Simulation summary

magnesium palladium arsenide (Mg2Pd5As) in Pbam | r2SCAN meta-GGA | compression modulus 137 GPa
Ca-In-Ga compound Ca2In5Ga in I4/mmm | r2SCAN meta-GGA | Ga 4p electron count per atom (filled states) 2.1 | DOS-weighted average of E − EF over occupied Ga 4p states -2.41 eV
half-Heusler TiIrSb | HSE06 hybrid DFT | calculated band-gap energy 1.70 eV; vs measured: optical gap 2.4 eV (diffuse reflectance)
strontium silver fluoride (SrAg4F12) in Im-3m | r2SCAN meta-GGA | 4d-projected local density of states at the Fermi level per eV per silver atom 0.79 | 4d-projected local density of states at the Fermi level per eV per strontium atom 0.007 | 2p-projected local density of states at the Fermi level per eV per fluorine atom 0.21